First-principles data

* UAsS in P4/nmm: HSE06 calculated energy gap 0.00 eV; vs experiment: band gap 0 eV (a metal, no gap)
* Tl-2212 (Tl₂Ba₂CaCu₂O₈): r2SCAN+U calculated energy gap 0.00 eV
* Sc₂Ta₄Al₃C₃ in C2/c: r2SCAN calculated energy gap 0.00 eV
* Cs₃K₂VF₉ in C2/m: HSE06 calculated energy gap 3.40 eV
* BiScSbO₆ in P3̄1c: HSE06 calculated energy gap 0.00 eV
* Ta₇Mo in I4/mmm, +1.5% (001) biaxial strain, out-of-plane dimension fixed: r2SCAN calculated energy gap 0.00 eV
* Fe₂Co₂Ni₂GaAl in P4̄m2: HSE06 calculated energy gap 0.00 eV
* PmHBr₂ in R3m: HSE06 (remark: 4f levels left out) calculated energy gap 4.61 eV